Computed values

Within HSE, rhombohedral Tl2Sr(SeO4)2 (space group R-3m, No. 166) is found to have a computed direct band gap of 5.45 eV, a computed band gap including spin-orbit coupling of 5.04 eV and a computed direct gap Eg,dir with spin-orbit coupling included of 5.32 eV. monoclinic KGdSiS4 (space group P21/m, No. 11) was studied in HSE, where its computed direct band gap equals 3.72 eV. Within HSE, NbSbO4 (space group Pnna) is found to have a computed direct band gap of 3.75 eV and a computed band gap including spin-orbit coupling of 3.55 eV. In experiments on NbSbO4 (Pna21), the band gap is 3.1 eV (powder, diffuse reflectance). In experiments on NbSbO4 (Pna21), the band gap is 3.12 eV (powder). Within HSE, triclinic C14H17N3O3 (space group P-1, No. 2) is found to have a computed direct band gap of 2.43 eV and a computed band gap including spin-orbit coupling of 2.42 eV. Cu2SnS3 (space group Cc) was studied in HSE, where its computed direct band gap equals 0.58 eV, its computed band gap including spin-orbit coupling equals 0.57 eV and its computed direct gap Eg,dir with spin-orbit coupling included equals 0.57 eV. hexagonal RbPbAs (space group P63mc, No. 186) was studied in HSE, where its computed direct band gap equals 0.86 eV, its computed band gap including spin-orbit coupling equals 0.44 eV and its computed direct gap Eg,dir with spin-orbit coupling included equals 0.48 eV. Within r²SCAN, monoclinic Ra2La(CO3)3F (space group P21/m, No. 11) is found to have a computed direct band gap of 4.73 eV and a computed band gap including spin-orbit coupling of 4.67 eV. Within HSE, monoclinic Al2SnCl8 (space group C2/c, No. 15) is found to have a computed direct band gap of 5.04 eV, a computed band gap including spin-orbit coupling of 4.87 eV and a computed direct gap Eg,dir with spin-orbit coupling included of 4.92 eV. C10H12IN5O3 (space group P21) was studied in HSE, where its computed direct band gap equals 4.33 eV, its computed band gap including spin-orbit coupling equals 4.29 eV and its computed direct gap Eg,dir with spin-orbit coupling included equals 4.30 eV. Within HSE, trigonal RbKTcF6 (space group P-31c, No. 163) is found to have a computed direct band gap of 5.81 eV. rhombohedral InCr2VO6 (space group R3, No. 146) was studied in HSE, where its computed direct band gap equals 3.26 eV. triclinic ScMoO4 (space group P-1, No. 2) was studied in r²SCAN, where its computed direct band gap equals 1.02 eV. tetragonal Zn2TeSe (space group P-4m2, No. 115) was studied in r2SCAN+rVV10, where its computed direct band gap equals 1.47 eV. When ZnSe0.5Te0.5 (alloy, F-43m) is measured, the band gap is 2.3 eV. Within GW (G₀W₀@r2SCAN), monoclinic Ag2SnF8 (space group C2/m, No. 12) is found to have a computed direct band gap of 2.93 eV, a Z(VBM) of 0.67 and a spectral weight of the quasiparticle peak at the CBM of 0.66. Within r2SCAN+rVV10, tetragonal KMnBi (space group P4/nmm, No. 129) is found to have a computed direct band gap of 0.93 eV and a computed band gap including spin-orbit coupling of 0.64 eV. Within HSE, pyrochlore Gd2Ti2O7 is found to have a computed direct band gap of 4.49 eV and a computed band gap including spin-orbit coupling of 4.42 eV. When it is measured, the band gap is 3.5 eV (cubic pyrochlore). orthorhombic EuAl3CmO7 (space group Cmm2, No. 35) was studied in HSE, where its computed direct band gap equals 1.77 eV. monoclinic Na2MnSiO4(CO3) (space group P21/m, No. 11) was studied in r2SCAN+U, where its computed direct band gap equals 2.23 eV. orthorhombic KPO2F2 (space group Pnma, No. 62) was studied in HSE, where its computed direct band gap equals 7.42 eV and its computed band gap including spin-orbit coupling equals 7.38 eV. Within HSE, CuFeO3 (space group R-3) is found to have a computed direct band gap of 1.88 eV, a calculated density of 5.74 g/cc and a decomposition energy ΔEd (compound minus competing phases) of 155 meV/atom. Within HSE, monoclinic Rb2CaWO2(PO4)2 (space group C2, No. 5) is found to have a computed direct band gap of 4.78 eV. Within HSE, trigonal Cu2ScCrO4 (space group P-3m1, No. 164) is found to have a computed direct band gap of 3.60 eV. orthorhombic In5Sb3S3 (space group Pmm2, No. 25) was studied in HSE, where its computed direct band gap equals 0.44 eV. Within HSE, NiIn2GeO6 (space group R3) is found to have a computed direct band gap of 3.27 eV. C12H20N2NiO12 (space group P-1) was studied in r2SCAN+U+rVV10, where its computed direct band gap equals 3.46 eV. rhombohedral RbLi2BiCl6 (space group R-3, No. 148) was studied in HSE, where its computed direct band gap equals 4.81 eV, its computed band gap including spin-orbit coupling equals 3.87 eV and its computed direct gap Eg,dir with spin-orbit coupling included equals 3.89 eV. rhombohedral Cr2(CN2)3 (space group R-3c, No. 167) was studied in HSE, where its computed direct band gap equals 3.07 eV. monoclinic CrS6F2 (space group C2/m, No. 12) was studied in r2SCAN+rVV10, where its computed direct band gap equals 0.88 eV. Within r²SCAN, SnGeO4 (space group Cmmm) is found to have a computed direct band gap of 1.83 eV and a computed band gap including spin-orbit coupling of 1.84 eV. Within r2SCAN+rVV10, rhombohedral Bi2Se3 (space group R-3m, No. 166) is found to have a computed direct band gap of 0.62 eV. Experiment gives Bi2Se3 (R-3m) a band gap of 0.27 eV (tetradymite, 298 K). C24H40O6 (space group P-1) was studied in HSE, where its computed direct band gap equals 5.89 eV and its computed band gap including spin-orbit coupling equals 5.79 eV. MgAs2Se4 (space group C2/m) was studied in HSE, where its computed direct band gap equals 1.45 eV and its computed band gap including spin-orbit coupling equals 1.23 eV.